{"formula": "BaAg4In6", "sg": "P-6m2", "xc": "r²SCAN", "Vzz at the Ba nucleus [×10²¹ V/m²]": -2.87, "ηQ(Ba)": 0.00, "modulus of the barium nuclear quadrupole coupling e²Qq/h [MHz]": 16.4, "highest Ba NQR frequency [MHz]": 8.19}
{"formula": "HfZrTi2As2", "sg": "I4mm", "xc": "r²SCAN", "volume per atom [Å³ per atom]": 17.5}
{"formula": "ZnMnZrS4", "sg": "Imma", "xc": "r²SCAN", "magnetization M [Bohr magnetons per atom]": 0.00}
{"formula": "Sc2Au2Zn15", "sg": "R-3m", "xc": "r²SCAN", "resistivity × MFP, worst axis [×10⁻¹⁶ Ω m²]": 19.0}
{"formula": "NbFeSb half-Heusler", "case": "Ge_Sb center, under the most favorable growth conditions for the defect", "xc": "r²SCAN with HSE06 band edges", "formation energy (EF = Eg/2) [eV]": 0.61}
{"formula": "Sc2Au8Zn", "sg": "Immm", "xc": "r²SCAN", "modulus of the zinc nuclear quadrupole coupling e²Qq/h [MHz]": 17.6, "highest Zn NQR frequency [MHz]": 5.22}
{"formula": "Sc2GeSe4", "sg": "Fd-3m", "case": "electrons", "xc": "HSE06 with spin–orbit coupling", "absolute Seebeck coefficient S(T = 300 K) at doping level N = 1e+18 cm⁻³ [uV/K]": -637, "absolute Seebeck coefficient S(T = 300 K) at doping level N = 1e+19 cm⁻³ [uV/K]": -439, "absolute Seebeck coefficient S(T = 300 K) at doping level N = 1e+20 cm⁻³ [uV/K]": -246, "absolute Seebeck coefficient S(T = 300 K) at doping level N = 1e+21 cm⁻³ [uV/K]": -86}
{"formula": "NaPb2MoF8", "sg": "P2/m", "xc": "r²SCAN+U", "density of states effective mass for electrons [m_e]": 0.98, "effective density of states at the conduction band edge at 300 K [cm^-3]": 2.4e+19, "energy of the next same-spin conduction band above the lowest conduction band [eV]": 0.55, "hole effective mass [m_e]": 3.5, "density-of-states mass md* for holes [m_e]": 4.7, "effective density of states in the valence band at 300 K [cm^-3]": 2.6e+20}
{"formula": "Ti6O", "sg": "P-31m", "xc": "r²SCAN", "square root of the per-axis mean-square displacement (MSD) of Ti at 298 K [Å]": 0.072, "square root of the per-axis mean-square displacement (MSD) of O at 298 K [Å]": 0.070}
{"formula": "MgSbSe2Br", "sg": "C2/m", "xc": "r²SCAN+rVV10", "energy above the convex hull [meV per atom]": 0.0, "cohesive energy of the solid [eV atom⁻¹]": 3.25, "theoretical density [g/cm3]": 4.93, "formation energy per atom including spin-orbit coupling [eV atom⁻¹]": -0.948}
{"formula": "YPd3", "sg": "I4/mmm", "xc": "r²SCAN", "L*": 76, "redness (a*)": -1, "CIE 1976 b* coordinate": -1, "chroma C*": 1}
{"formula": "C7H12AgBrN2O7S", "sg": "P-1", "xc": "r²SCAN+rVV10", "effective electron mass in the a direction [m_e]": 2.0}
{"formula": "Sr3Cr2MoO9 (10-11)", "sg": "P-3m1", "case": "terminated by a half-occupied layer of SrO over CrO2, SrO and MoO2, from the bulk band edges", "xc": "r²SCAN+U", "surface electron affinity χ [eV]": 3.16}
{"formula": "Ca2PtScO6", "sg": "P21/c", "xc": "HSE06", "clamped-ion dielectric permittivity ε(∞)": 7.92, "refractive index n": 2.81, "refractive index anisotropy (Δn)": 0.336, "electronic zero-frequency reflectivity R(0)": 0.226, "electronic polarizability [Å³ per formula unit]": 19.9}
{"formula": "Pb6O(BO3)3F", "sg": "Pbcm", "xc": "r²SCAN", "electron effective mass [m_e]": 0.62}
{"formula": "AuAg2Sn3", "sg": "P6_3/mmc", "xc": "HSE06", "calculated band gap [eV]": 0.00}
{"formula": "Gd4Zr3O12 (01-2)", "sg": "P-1", "case": "terminated by 2 O over O", "xc": "r²SCAN", "local magnetic moment of the topmost Gd atoms [μB]": 6.85}
{"formula": "KCdSeF", "sg": "P6_3mc", "xc": "r²SCAN+rVV10", "Bader partial charge averaged over K sites [e]": 0.86, "Bader partial charge averaged over Cd sites [e]": 0.90, "Bader partial charge averaged over Se sites [e]": -0.93, "Bader partial charge averaged over F sites [e]": -0.83}
{"formula": "InVO4", "sg": "Cmcm", "xc": "r²SCAN", "G [GPa]": 45.2, "elastic modulus [GPa]": 116, "Poisson's ratio σ": 0.28, "theoretical density [g/cm3]": 4.69, "hydrostatic bulk modulus [GPa]": 80.8, "A^U": 0.44, "experiment": "bulk modulus = 69 GPa (powder, synchrotron X-ray diffraction in a diamond-anvil cell); InVO4 (phase not stated): density = 4.61 g/cm³ (crystalline phase)"}
{"formula": "crystalline IrRu gate on amorphous ZrO2, interfacial oxygen 2 nm⁻²", "xc": "r²SCAN", "remark": "a learned potential made the glass", "metal work function after separation from the dielectric [eV]": 5.785, "unrelaxed work of separation [J m-2]": 1.926}
{"formula": "Ca6CuAu3", "sg": "P2_1/m", "xc": "r²SCAN", "calculated band gap [eV]": 0.00}
{"formula": "Be2C", "sg": "Fm-3m", "xc": "HSE06", "calculated smallest direct band-gap energy Eg,dir [eV]": 5.14}
{"formula": "CuGa3As2Te2", "sg": "P-4m2", "case": "Ga vacancy, site 1d at 0 0 0.5, in the growth that favours it most", "xc": "r²SCAN+rVV10 with HSE06 band edges", "remark": "further charges may be stable", "ΔEf(q = -3) with the Fermi energy at the VBM [eV]": 2.86}
{"formula": "In2TiF6", "sg": "C2/m", "case": "shear strain of +3% between the [001] and [010] directions", "xc": "PBEsol", "low-frequency dielectric constant": 27.9}